Computed values

orthorhombic Sr3Pt2Sn3 (Cmcm); r²SCAN; intraband plasma frequency: 3.22 eV; Fermi velocity vF (rms): 4.28 ×10⁵ m/s; ρλ: 22.3 ×10⁻¹⁶ Ω m²; minimum plasma energy ħω_p: 2.27 eV; ħω_p (max): 4.17 eV; ρλ product along the best axis: 13.6 ×10⁻¹⁶ Ω m²
tetragonal Sr3MgZn2 (P4/mmm); r²SCAN; electronic DOS at the Fermi energy: 0.71 per eV per atom
NpSbS (P4/nmm); HSE; V/N: 24.6 Å^3/atom
monoclinic MgCrO4 (P21/c); r2SCAN+rVV10 (remark: doubtful); directionally averaged hole effective mass (harmonic mean): 3.018 mₑ
monoclinic Na3BiO4 (P2/c); r²SCAN; calculated Eg^dir: 1.69 eV; bandgap calculated with spin–orbit coupling (SOC): 1.68 eV [experiment: band gap 2.61 eV (monoclinic, powder)]
(110)-oriented perovskite SrMoO3 surface (Pm-3m); r²SCAN; E_surf: 1.43 J/m²
diamond cubic Si (Fd-3m), B on Si's site next to interstitial Fe; HSE (remark: shallow levels aren't counted); most positive stable net charge: 1 e; lowest charge at which the defect is stable: 0 e
TiAl(101)/BaO-ended BaTiO3(001) (cubic perovskite type); r2SCAN+rVV10 (remark: the interface didn't stay intact; this method failed a lab check: a work of adhesion's change between two substrates); work of separation (WoS): 1.08 J/m²; work of adhesion (capped at twice the metal surface energy): 1.08 J/m²; θc: 118 degrees